First-principles data

Crystal  Symmetry  Case  Theory  Remark  Result  observed
monoclinic AlPO4  P21  -  r²SCAN  -  V/N 15.3 Å³ per atom  AlPO4 (P3121): volume 12.86 Å³/atom (diffraction)
hexagonal UCoSn  P-62m  -  r²SCAN  -  DOS at E_F with SOC 0.54 per eV per atom  -
C4H10N12O8  C2/c  -  r²SCAN+rVV10  -  energy offset between the first and second valence bands 0.04 eV  -
pyrite-type SnO2  Pa-3  sulfur at the oxygen position (SO)  r²SCAN with HSE06 band edges  further charges may be stable  emission linewidth at room temperature for hole capture by the 0 charge state 0.57 eV  -
monoclinic Pb2Br3F  C2/m  -  r²SCAN+rVV10  -  E_hull 83 meV per atom; energy of cohesion 3.31 eV atom⁻¹; crystallographic density D_x 6.29 g/cm³; heat of formation with spin-orbit effects included -1.285 eV atom⁻¹  -
cubic Ta2WCo  Fm-3m  using the Ta2WRu cell parameters  r²SCAN  -  average nearest-neighbor distance 2.762 Å; average Co-site bond length (8 nearest neighbors) 2.762 Å  -
Sb2Te3  C2/m  -  HSE06+SOC  -  smallest principal value of intrinsic σ/τ at room temperature 0.00052 ×10¹⁸ per Ω m s; smallest principal value of intrinsic σ/τ at 600 K 0.082 ×10¹⁸ per Ω m s; smallest principal value of intrinsic σ/τ at 900 K 0.60 ×10¹⁸ per Ω m s  -
rhombohedral KPrO2  R-3m  hole carriers  r²SCAN+SOC  -  Seebeck coefficient α for a doping density of 1e+18/cm³ at room temperature 765 μV/K; Seebeck coefficient α for a doping density of 1e+19/cm³ at room temperature 568 μV/K; Seebeck coefficient α for a doping density of 1e+20/cm³ at room temperature 373 μV/K; Seebeck coefficient α for a doping density of 1e+21/cm³ at room temperature 203 μV/K  -
Cmcm Sr2Ta2O7(010) on P-3m1 CaMg2Bi2(0001)  -  -  r²SCAN+rVV10  -  work per unit area to separate the interface into two free surfaces 0.97 J m-2; minimum interfacial distance 2.02 Å  -
Hg3GeSe4  C2  -  HSE06+D3(BJ)  -  lowest q = 0 optical phonon frequency ν_opt (minus sign if imaginary) 23.29 1/cm  -
triclinic Rb4SnO4  P-1  -  r²SCAN  -  crystallographic density D_x 4.29 g/cm³; energy relative to the most stable decomposition products -77 meV per atom; energy of cohesion 3.58 eV atom⁻¹  -
monoclinic C21H17NO  P21  -  r²SCAN+rVV10 shifted to the HSE06 gap  -  refractive index in the long-wavelength limit 1.87; high-frequency dielectric constant 3.49; refractive index n (λ = 589 nm) 1.94; long-wavelength Δn 0.267; Δn(589 nm) 0.343; Abbe's number 15  -